crystal  space group  case  expt.  method  result
In5N3P2  R3m  -  -  MACE-MPA-0 (machine-learned potential)  VRH shear modulus G 34.57 GPa; isotropic Young's modulus in the Voigt–Reuss–Hill (VRH) scheme 91.08 GPa; elastic stiffness constant C$_{11}$ 134.6 GPa; elastic stiffness constant C$_{12}$ 52.72 GPa; elastic stiffness constant C$_{13}$ 53.22 GPa; elastic stiffness constant C$_{33}$ 163.8 GPa
rhombohedral KLi$_{2}$As  #160  -  -  GGA-PBEsol  VRH shear modulus G 11.71 GPa; isotropic Young's modulus in the Voigt–Reuss–Hill (VRH) scheme 29.66 GPa; elastic stiffness constant C$_{11}$ 66.86 GPa; elastic stiffness constant C$_{12}$ 10.27 GPa; elastic stiffness constant C$_{13}$ 0.59 GPa
trigonal TlGeP  #156  -  -  PET-OMat-S (machine-learned potential)  VRH shear modulus G 27.04 GPa; isotropic Young's modulus in the Voigt–Reuss–Hill (VRH) scheme 67.94 GPa; elastic stiffness constant C$_{11}$ 84.87 GPa; elastic stiffness constant C$_{12}$ 27.57 GPa; elastic stiffness constant C$_{13}$ 22.37 GPa; elastic stiffness constant C$_{33}$ 104.8 GPa
MgPdNiIn  F-43m  -  -  PET-OMat-S (machine-learned potential)  VRH shear modulus G 27.66 GPa; isotropic Young's modulus in the Voigt–Reuss–Hill (VRH) scheme 76.37 GPa; elastic stiffness constant C$_{11}$ 115.9 GPa; elastic stiffness constant C$_{12}$ 101.6 GPa; elastic stiffness constant C$_{44}$ 62.08 GPa; Poisson's ratio (Voigt–Reuss–Hill average) 0.380
hexagonal ScCu$_{2}$Al$_{3}$  #191  -  -  PET-OMAD-S (machine-learned potential)  VRH shear modulus G 69.81 GPa; isotropic Young's modulus in the Voigt–Reuss–Hill (VRH) scheme 170.7 GPa; elastic stiffness constant C$_{11}$ 183.3 GPa; elastic stiffness constant C$_{12}$ 59.87 GPa; elastic stiffness constant C$_{13}$ 49.81 GPa; elastic stiffness constant C$_{33}$ 243.3 GPa
triclinic KYIn$_{2}$I$_{3}$Cl$_{3}$  #1  -  -  GGA-PBEsol  VRH shear modulus G 4.08 GPa; isotropic Young's modulus in the Voigt–Reuss–Hill (VRH) scheme 11.10 GPa; highest Γ-point phonon frequency of the simulation cell 253.9 1/cm; Poisson's ratio (Voigt–Reuss–Hill average) 0.358; longitudinal wave speed c$_{L}$ in a polycrystal 2.193 km s⁻¹; S-wave velocity of the polycrystalline material 1.031 km s⁻¹
cubic SrTiO3  Pm-3m  -  shear modulus 112.8 GPa (pulse-echo ultrasonics at ambient conditions), Young's modulus 285 GPa, C11 318.1 GPa (single crystal, 293 K, ultrasonic), C12 102.5 GPa (cubic, single crystal), C44 120.8 GPa (cubic perovskite, single crystal, 295 K, resonant ultrasound spectroscopy), Poisson's ratio 0.232 (bulk)  rigid-ion Morse (force field)  VRH shear modulus G 96.32 GPa; isotropic Young's modulus in the Voigt–Reuss–Hill (VRH) scheme 242.8 GPa; elastic stiffness constant C$_{11}$ 255.1 GPa; elastic stiffness constant C$_{12}$ 125.9 GPa; elastic stiffness constant C$_{44}$ 125.9 GPa; Poisson's ratio (Voigt–Reuss–Hill average) 0.261
Rh2NiCuAl4  Amm2  on the lattice of Co2NiCuAl4  -  PET-OMat-S (machine-learned potential)  VRH shear modulus G 83.87 GPa; isotropic Young's modulus in the Voigt–Reuss–Hill (VRH) scheme 224.7 GPa; Poisson's ratio (Voigt–Reuss–Hill average) 0.339; longitudinal wave speed c$_{L}$ in a polycrystal 6.793 km s⁻¹; S-wave velocity of the polycrystalline material 3.350 km s⁻¹; Θ$_{D}$ (elastic) 487.6 K
tetragonal LaRuCoB$_{2}$  #119  -  -  PET-OMat-S (machine-learned potential)  VRH shear modulus G 66.18 GPa; isotropic Young's modulus in the Voigt–Reuss–Hill (VRH) scheme 167.0 GPa; elastic stiffness constant C$_{11}$ 243.1 GPa; elastic stiffness constant C$_{12}$ 78.63 GPa; elastic stiffness constant C$_{13}$ 59.23 GPa; elastic stiffness constant C$_{33}$ 184.5 GPa
orthorhombic PtSiS  #29  -  -  PET-OMAD-S (machine-learned potential)  VRH shear modulus G 83.86 GPa; isotropic Young's modulus in the Voigt–Reuss–Hill (VRH) scheme 213.0 GPa; Poisson's ratio (Voigt–Reuss–Hill average) 0.270; longitudinal wave speed c$_{L}$ in a polycrystal 5.486 km s⁻¹; S-wave velocity of the polycrystalline material 3.079 km s⁻¹; Θ$_{D}$ (elastic) 405.1 K
Au3Ni4  C2/m  -  -  PET-OMat-S (machine-learned potential)  VRH shear modulus G 43.78 GPa; isotropic Young's modulus in the Voigt–Reuss–Hill (VRH) scheme 120.8 GPa; Poisson's ratio (Voigt–Reuss–Hill average) 0.380; longitudinal wave speed c$_{L}$ in a polycrystal 3.998 km s⁻¹; S-wave velocity of the polycrystalline material 1.759 km s⁻¹; Θ$_{D}$ (elastic) 246.2 K
CdAlPd2  Fm-3m  -  -  PET-MAD-S 1.6 (machine-learned potential)  VRH shear modulus G 24.54 GPa; isotropic Young's modulus in the Voigt–Reuss–Hill (VRH) scheme 69.53 GPa; elastic stiffness constant C$_{11}$ 152.0 GPa; elastic stiffness constant C$_{12}$ 132.0 GPa; elastic stiffness constant C$_{44}$ 44.12 GPa; highest Γ-point phonon frequency of the simulation cell 225.8 1/cm